Computed values

Crystal	Symmetry	System	Functional	Volume [Å³/atom]	measured
In2Ga2N2AsSb	C2	-	PBEsol	19.5	-
HfTi3N5	Cmcm	-	r2SCAN	10.2	-
Zn2InGa	P4/mmm	-	SG4	17.8	-
ScRhCuZn	I-4m2	-	r2SCAN	14.6	-
MoP2	Cmc21	under uniaxial strain of -1% in the [100] direction	PBEsol	14.3	-
CaTiC	P4/nmm	-	r2SCAN	20.0	-
W2NbSb	P42/mmc	-	LDA	16.7	-
Gd4CrOS6	Cc	-	r2SCAN	20.0	-
Ti3Rh	Pm-3n	-	PET-OMAD-S (machine-learned potential)	15.2	-
CuAgSiSe3	P1	-	PET-OMat-S (machine-learned potential)	23.3	-
Ni2Pd4Ge3	Amm2	-	r2SCAN	14.1	-
KBiMgBr6	P312	-	r2SCAN+rVV10	33.9	-
La2Te	I4/mmm	-	r2SCAN+rVV10	31.8	-
NiSeO4	Cmcm	-	r2SCAN+U	11.7	volume 11.58 Å³/atom (diffraction)
MnSi17N24	Pm	-	r2SCAN	10.5	-
Ca2Ag3AuGa4	P-4m2	-	r2SCAN	20.5	-
ordered HgGe0.5Si0.5As2	I-4	under uniaxial strain of -2% in the [001] direction	SOGGA	24.1	-
LaRuSi3	I4mm	-	r2SCAN	18.1	-
Mn2FeAl3	P4/mmm	-	MACE-MPA-0 (machine-learned potential)	12.7	-
TiIrCu	Cmcm	pressure: 7.5 GPa	r2SCAN	13.5	-
Co4Cu3	I4/mmm	-	PBEsol	10.8	-
PtPd8Sn2	Immm	-	PBEsol	16.0	-
Y2Co2GeC	Immm	-	r2SCAN	16.9	-
Pb2SbF	R-3m	-	r2SCAN+rVV10	25.4	-
Pb2MgMn2Se3Br4	C2/m	-	r2SCAN+U+rVV10	25.9	-
FeCoIr2Be2Si2	P-4m2	-	r2SCAN	10.7	-
Sr6YCr(BO3)6	R-3	-	r2SCAN+U	12.3	-
Nb3Co3Al2	R32	-	N12	14.0	-
wurtzite ZnO	-	biaxial ε_∥ = -1%, (10-10) plane	r2SCAN	11.7	unstrained ZnO (P63mc): volume 11.90 Å³/atom (293 K, diffraction)
PdCu4Sn	F-43m	-	HSE06	14.0	-
MoNi5	Cmmm	pressure: 2 GPa	PET-OMAD-S (machine-learned potential)	11.0	-
BaSnSeTe	Pmm2	-	r2SCAN	37.7	-